{"formula": "delafossite CoPdO2", "sg": "R-3m", "xc": "r2SCAN", "K_0 [GPa]": 227, "observed": "bulk modulus = 224 GPa (3-layer polytype, powder, high-pressure XRD to 10 GPa)"}
{"formula": "Po", "sg": "Pm-3m", "xc": "r2SCAN+rVV10", "modulus of rigidity [GPa]": 9.0, "Young's modulus of elasticity [GPa]": 25.5, "Poisson ratio": 0.42, "D_calc [g/cc]": 9.51, "bulk modulus −V(∂P/∂V) [GPa]": 52.7, "universal elastic anisotropy index": 17, "observed": "density = 9.32 g/cm³ (α, cubic, 293 K)"}